First-principles data

Ag5Ge in R32 / DFT-PBEsol / volume per atom 16.7 Å3/atom
ZrTiSe4 in P2/m / vdW-DF3-opt2 / volume per atom 23.2 Å3/atom [measured: volume = 23.13 Å³/atom (diffraction)]
In2Ag3Au3Sb2 in Pmm2, 1 + 1 superlattice / DFT (r2SCAN) / volume per atom 21.3 Å3/atom
cubic Au₇Mg in #225 / DFT (r2SCAN) / volume per atom 17.4 Å3/atom
Nb4CS5 in C2/m / DFT (r2SCAN) / volume per atom 17.4 Å3/atom
triclinic AlSi₅B₂₃ in #1 / r2SCAN+rVV10 / volume per atom 9.8 Å3/atom
hexagonal CuRu₂ in #194 / PET-OMAD-S (machine-learned potential) / volume per atom 13.0 Å3/atom
rhombohedral Zn₄MgSSe₄ in #160 / PET-OMat-S (machine-learned potential) / volume per atom 23.6 Å3/atom
MgSc2Sn2 in P4/mbm / PET-MAD-S 1.6 (machine-learned potential) / volume per atom 23.4 Å3/atom
monoclinic B₅N₂SbPAs in #8 / r2SCAN+SOC / volume per atom 10.6 Å3/atom
Pd5Zn6 in C2/m / PET-OMat-S (machine-learned potential) / volume per atom 15.3 Å3/atom
hexagonal YTeF in #186 / DFT (r2SCAN) / volume per atom 24.2 Å3/atom
hexagonal Rh₃Ni₃MgP₄ in #187 / DFT (r2SCAN) / volume per atom 12.8 Å3/atom
triclinic ReCd₈Hg₃Te₁₂ in #1 / r2SCAN+rVV10 / volume per atom 34.4 Å3/atom
orthorhombic AlHf₃O in #63 / r2SCAN+rVV10 / volume per atom 16.3 Å3/atom
SnGe in P-6m2 / GFN1-xTB (tight binding) / volume per atom 28.3 Å3/atom
orthorhombic InZn₂Sc in #63 / DFT (r2SCAN) / volume per atom 18.2 Å3/atom
monoclinic ReW₂TaS₈ in #8, +2% uniaxial deformation along [001] / rev-vdW-DF2 / volume per atom 18.1 Å3/atom
orthorhombic CoTi₂Zr in #63 / DFT (r2SCAN) / volume per atom 16.8 Å3/atom
Gd3BiSn4O14 in R-3m / DFT (r2SCAN) / volume per atom 13.2 Å3/atom
monoclinic AlYSe₃ in #6 / r2SCAN+rVV10 / volume per atom 27.8 Å3/atom
trigonal BiThLiTe in #164 / r2SCAN+D4 / volume per atom 33.0 Å3/atom
cubic GaAlY₆C₂ in #225 / DFT (r2SCAN) / volume per atom 23.1 Å3/atom
orthorhombic CrRb₂Cl₄F₂ in #69 / r2SCAN+U+rVV10 / volume per atom 24.1 Å3/atom
Mg5TaPt6 in Cmmm / DFT (r2SCAN) / volume per atom 15.9 Å3/atom
rhombohedral HfPu₃K₄Te₈ in #166 / r2SCAN+rVV10 / volume per atom 35.4 Å3/atom
tetragonal BeNaSb in #129 / DFT-PBEsol / volume per atom 21.0 Å3/atom [measured: BeNaSb (P63/mmc): volume = 23.10 Å³/atom (diffraction)]
orthorhombic TiLi₂K₂Te₄ in #21 / hybrid DFT (HSE06) / volume per atom 33.5 Å3/atom
orthorhombic Rh₂YSi₄ in #62 / DFT (r2SCAN) / volume per atom 15.5 Å3/atom
NbSiBi in P4/nmm / MS1 / volume per atom 19.3 Å3/atom
monoclinic Al₃B₃N₅P in #8 / rev-vdW-DF2 / volume per atom 12.1 Å3/atom
RaCoOsO6 in P312 / r2SCAN+U / volume per atom 14.6 Å3/atom